DFT results

Calculations on Tl2ZrI2Br4 (C2/m, No. 12) with r2SCAN+rVV10 yield an energy above hull of 11 meV/atom, a cohesive energy of 3.38 eV/atom, a density of 5.75 g/cm³ and a formation energy with spin-orbit coupling of -1.168 eV/atom.

With AM05, we obtain for SrReF6 (R-3m, No. 166) (keeping the BaReF6 lattice) a largest spin moment on one atom of 1.429 μB.

Calculations on YRh4Ge6 (I-42m, No. 121) with DFT-r2SCAN yield a formation energy of -0.60 eV per atom.

Calculations on TbFeSi2 (Cmcm, No. 63) with DFT-r2SCAN (remark: 4f moments left out) yield a net magnetic moment of 0.00 μB per atom.

With r2SCAN+rVV10, we obtain for amorphous In88Si12 oxide (remark: a learned potential made the glass) an electronic dielectric constant of 4.16 and a static dielectric constant of 15.2.

Calculations on MoNi6Pd (P4/mmm, No. 123) with DFT-r2SCAN yield an electrons per atom (filled shells, Mo 4d) of 5.3, a band centre from the Fermi level (filled shells, Mo 4d) of -3.71 eV, an electrons per atom (filled shells, Ni 3d) of 8.8, a band centre from the Fermi level (filled shells, Ni 3d) of -2.05 eV, an electrons per atom (filled shells, Pd 4d) of 9.4 and a band centre from the Fermi level (filled shells, Pd 4d) of -3.30 eV.

With DFT-r2SCAN, we obtain for Cu2Sb-type MnAlGe (101) (P4/nmm, No. 129) (outermost layer Al, subsurface Mn) a work function of 3.88 eV.

Calculations on SrPd2Ge (Pmmn, No. 59) with DFT-r2SCAN yield a resistivity times mean free path along worst axis of 120 ×10⁻¹⁶ Ω m².

Calculations on Ag2CoCr2S6 (C2/m) (at 600 K) with DFT-r2SCAN yield a frequency below which heat is carried (50%) of 82 cm-1 and a frequency below which heat is carried (90%) of 169 cm-1.

Calculations on Ba2MgZnSb4 (I-4m2, No. 119) with DFT-HSE06 yield a calculated band gap with spin-orbit coupling of 0.00 eV.

With DFT-r2SCAN, we obtain for BaCoZn2Ge (P4/mmm, No. 123) a nearest neighbours (Co–Ge) of 2.27 Å, a nearest neighbours (Co–Zn) of 2.38 Å and a nearest neighbours (Ba–Zn) of 3.29 Å.

With DFT-r2SCAN, we obtain for NiP (Cmc21) a volume of 12.4 Å³ per atom. In the lab, NiP (Pbca) shows a volume of 12.72 Å³/atom (diffraction).

Calculations on La3RhIr (C2/m, No. 12) with DFT-r2SCAN yield a field gradient Vzz (Rh) of -6.09 ×10²¹ V/m² and a field gradient's asymmetry (Rh) of 0.79.

Calculations on Na2SrTa2O7 (I4/mmm, No. 139) with DFT-r2SCAN yield a distance to the next valence band of 0.00 eV.

With DFT-r2SCAN, we obtain for W2FeIr9 (P4/mmm, No. 123) (remark: metallic, and in good metals electrons carry most of the heat) a bulk over shear modulus of 1.59, a longitudinal sound speed of 5.52 km/s, a transverse sound speed of 3.23 km/s, a mean sound speed of 3.58 km/s, a Debye temperature of 440 K and a minimum lattice thermal conductivity of 1.1 W/(m K).

Calculations on Sr substituting for K (14-fold site) in K3Sb2 (C2/c, No. 15) (1 out of 18) with DFT-PBEsol (remark: doubtful: the average over energy may be far from the value at the Fermi level itself, and can even change the other way) yield a density of states within about 0.4 eV of the Fermi level of 0.618 states/eV per atom.

Calculations on LaPdAs2 (P4/nmm, No. 129) with DFT-r2SCAN yield a formation energy of -1.02 eV per atom.

With PBEsol+DMFT, we obtain for TaNiB (Cmcm, No. 63) (under 8 GPa pressure) a calculated band gap of 0.00 eV.

With r2SCAN+U, we obtain for NH4NaNi3(P2O7)2·2H2O (C2/c, No. 15) a Neel temperature of 1.8 K, a mean field temperature of 7.5 K, a Curie Weiss temperature of 5.0 K, a magnon bandwidth of 3.7 meV and a fastest magnon speed of 0.22 km/s.

With r2SCAN+rVV10, we obtain for GeS3 (P2_1/c, No. 14) a net magnetic moment of 0.00 μB per atom.

With r2SCAN+rVV10 with HSE06 band edges, we obtain for Na on Cs's site in CsNaTe (P4/nmm) a zero phonon line (electron capture at charge +1) of 2.69 eV, a relaxation energy (electron capture at charge +1) of 0.52 eV, a mean phonon energy (electron capture at charge +1) of 13 meV, a lower bound on the Huang Rhys factor (electron capture at charge +1) of 38.5, a classical barrier to nonradiative capture (electron capture at charge +1) of 2.29 eV and an emission peak if radiative (electron capture at charge +1) of 2.17 eV.

With r2SCAN+rVV10, we obtain for P4mm PbTiO3(100) on Fd-3m C(100) a shortest distance across of 1.41 Å.

With r2SCAN+U, we obtain for CdUMoO6 (P4_2nm, No. 102) a volume of 13.3 Å³ per atom.

With DFT-r2SCAN, we obtain for Mo9Se11 (10-11) (P6_3/m, No. 176) (outermost layer Se (out of MoSe), subsurface Se, Mo (out of MoSe) and 2 Se) a tensile surface stress averaged over directions of 0.3 N/m.